Computed values

formula; space group; system; theory; remark; result; measured
CsSc₄FePtTe₂; P4/mmm; -; r²SCAN; the magnetic order is undecided; net magnetic moment 0.09 μB/atom; -
La₃BiO₇; Cmcm; -; HSE06; -; calculated least direct gap 2.99 eV; -
Ba₃Au₄Zn₂Al₂; P3̄m1; -; r²SCAN; -; "interband ε2 (0.5 eV) 72; interband ε2 (0.75 eV) 38; interband ε2 (1 eV) 29; interband ε2 (1.25 eV) 18; interband ε2 (1.5 eV) 18; interband ε2 (2 eV) 13"; -
V₅Mo₇; C2/m; -; r²SCAN; -; "nearest neighbours (V–V) 2.62 Å; nearest neighbours (V–Mo) 2.64 Å"; -
LiCo₆P₄; P6̄m2; -; r²SCAN; -; field gradient Vzz (Li) -0.03 ×10²¹ V/m²; -
FeF3; Fd-3m; -; r²SCAN+U; -; "vibrational free energy (50 K) 55 meV/atom; vibrational free energy (100 K) 53 meV/atom; vibrational free energy (200 K) 41 meV/atom; vibrational free energy (298 K) 22 meV/atom; vibrational free energy (600 K) -77 meV/atom; vibrational free energy (1000 K) -264 meV/atom"; -
SrHg₂F₈; I422; -; r²SCAN; -; calculated band gap 1.04 eV; -
K₃NO₄; Pnma; -; HSE06; -; "electronic permittivity 2.37; refractive index 1.54; birefringence 0.006; reflectance below the gap 0.045; electronic polarisability 9.15 Å³ per formula unit"; -
wurtzite AlAs; -; -; GW (G0W0 from r²SCAN); -; calculated band gap 2.57 eV; AlAs (F-43m): band gap 2.16 eV
Mg₃RhPd; Cmcm; -; r²SCAN; -; "states at the Fermi level per eV per atom of its element (Rh 4d) 0.28; states at the Fermi level per eV per atom of its element (Pd 4d) 0.082"; -
argutite (GeO₂); -; -; evGW@r²SCAN; -; calculated band gap 4.86 eV; band gap 4.6 eV (rutile)
ZnScNb₂N₅; P1̄; -; r²SCAN; -; formation energy -1.06 eV/atom; -
TiMo₄Mn₃; R3̄m; double counting: fixed, kelvin: 600; PBEsol+DMFT at 600 K with a fixed double counting; -; magnetic ions' share of the states at the poorer edge of the gap by DMFT, taken as 0 if there is no gap or a wide band sets it 0.00 %; -
Ca₃SnI₈; R3̄m; -; r²SCAN+rVV10; -; "nearest neighbours (Ca–I) 3.13 Å; nearest neighbours (Sn–I) 3.17 Å"; -
Ag3Cu3P2S8; P1; -; r²SCAN; -; "mean on site force constant (Ag) 48 N/m; mean on site force constant (Cu) 60 N/m; mean on site force constant (P) 301 N/m; mean on site force constant (S) 154 N/m"; -
HfVZn₄; F4̄3m; -; r²SCAN + SOC; -; "orbital moments (spins along a, Hf) 0.004 μB; orbital moments (spins along a, V) -0.068 μB"; -
elpasolite Cs₂NaMoCl₆; -; -; r²SCAN+U+rVV10; -; formation energy -1.95 eV/atom; -
C₆H₂₀CuMnO₁₆; P1̄; -; r²SCAN+U+rVV10 shifted to the HSE06 gap; -; "refractive index at 589 nm (at 43° from c) 1.48; refractive index at 589 nm (at 41° from a) 1.61; refractive index at 589 nm (at 41° from b) 1.66"; -
CsBrF₄; Immm; -; r²SCAN; -; "hole Frohlich coupling 13.8; mean longitudinal polar phonon 28 meV"; -
Cs₂HgPdCl₆; I4/mmm; conduction-band electrons; HSE06 + SOC; -; "highest power factor over relaxation time (300 K) 9.1 ×10¹⁰ W/(m K² s); highest power factor over relaxation time (600 K) 21 ×10¹⁰ W/(m K² s); highest power factor over relaxation time (900 K) 29 ×10¹⁰ W/(m K² s)"; -
NiCoS₂; P4̄m2; -; mBEEF; -; "density of states within about 0.4 eV of the Fermi level 0.658 states/eV per atom; spin polarisation near the Fermi level 7.79 %; largest spin moment on one atom 1.958 μB"; -
Fe5Al2; R-3m; -; HSE06; -; calculated band gap 0.00 eV; -
La2Zr2O5S2; I4/mmm; -; r²SCAN; -; highest polar longitudinal frequency 945 cm-1; -
AuAlGeSe₄; I4̄; -; mBEEF; -; hole mass (harmonic mean over directions) 1.448 m_e; -